AgInTe2 in Pna21, electrons
functional: HSE06 with spin–orbit coupling
peak τ-scaled power factor σS²/τ at 300 K: 1.1 ×10¹⁰ W/(m K² s)
peak τ-scaled power factor σS²/τ at 600 K: 3.0 ×10¹⁰ W/(m K² s)
peak τ-scaled power factor σS²/τ at 900 K: 5.7 ×10¹⁰ W/(m K² s)

CsCl-type FeSi, (111) in-plane biaxial strain of +1%
functional: r2SCAN
remark: without LO-TO splitting
ω<sub>max</sub>(Γ): 360 1/cm
measured: unstrained FeSi (cubic B20, P213): highest zone-centre phonon 436 cm⁻¹ (Raman scattering)

AlO<sub>6</sub>Sc<sub>3</sub> in R-3
functional: HSE06
electronic part of the relative permittivity (ε<sub>el</sub>): 3.74
optical refractive index: 1.93
birefringence magnitude: 0.014
sub-bandgap reflectance: 0.101
electronic polarisability: 12.5 Å³ per formula unit

pyrochlore Ge<sub>2</sub>O<sub>7</sub>Y<sub>2</sub>, hole transport
functional: HSE06 with spin–orbit coupling
Seebeck coefficient (1e+18 cm⁻³ doping, 600 K): 829 uV/K
Seebeck coefficient (1e+19 cm⁻³ doping, 600 K): 630 uV/K
Seebeck coefficient (1e+20 cm⁻³ doping, 600 K): 432 uV/K
Seebeck coefficient (1e+21 cm⁻³ doping, 600 K): 234 uV/K

Gd6MoO12 in R-3, (21-34) surface, ending in GdO2 over Gd4MoO8, from the bulk band edges
functional: HSE06
conduction band minimum below the vacuum level: 2.60 eV

Zn2InPN4 in Pmn21, electrons
functional: HSE06 with spin–orbit coupling
peak τ-scaled power factor σS²/τ at 300 K: 2.2 ×10¹⁰ W/(m K² s)
peak τ-scaled power factor σS²/τ at 600 K: 6.0 ×10¹⁰ W/(m K² s)
peak τ-scaled power factor σS²/τ at 900 K: 11 ×10¹⁰ W/(m K² s)

Fe<sub>2</sub>Si<sub>2</sub>Tm(001) slab in I4/mmm, a half layer of Tm termination above Si
functional: r2SCAN
E<sub>surf</sub>: 2.20 J/m²

CaGa<sub>2</sub>Te<sub>4</sub> in I422
functional: r2SCAN+rVV10
elastic tensor component C<sub>11</sub>: 40.7 GPa
elastic tensor component C<sub>12</sub>: 28.8 GPa
elastic tensor component C<sub>13</sub>: 16.8 GPa
elastic tensor component C<sub>33</sub>: 85.0 GPa
elastic tensor component C<sub>44</sub>: 21.1 GPa
elastic tensor component C<sub>66</sub>: 21.2 GPa

AuMnZr<sub>2</sub> in P4/mmm
functional: r2SCAN
EFG V<sub>zz</sub> (Zr): -0.30 ×10²¹ V/m²
EFG asymmetry (Zr): 0.00
Zr quadrupolar coupling magnitude: 1.30 MHz
highest-frequency Zr NQR line: 0.389 MHz
EFG V<sub>zz</sub> (Mn): -1.01 ×10²¹ V/m²
EFG asymmetry (Mn): 0.00

Sr3ScAl2O8 in C2/c
functional: r2SCAN
E<sub>VBM</sub> − E<sub>VBM</sub>(opposite spin): 0.03 eV
opposite-spin CBM relative to the overall CBM: 3.86 eV

AlCr<sub>4</sub> in I4/m
functional: PBEsol
lattice parameter a: 6.388 angstrom
lattice constant c: 2.857 angstrom
ρ: 6.694 g cm⁻³
average nearest-neighbour interatomic distance: 2.440 angstrom
shortest interatomic distance: 2.411 angstrom

ClH<sub>2</sub>HgN in Pmma, uniaxial strain ∥ [010]: +1%
functional: LDA
lowest zone-centre optic mode frequency (negative when imaginary): 46.21 1/cm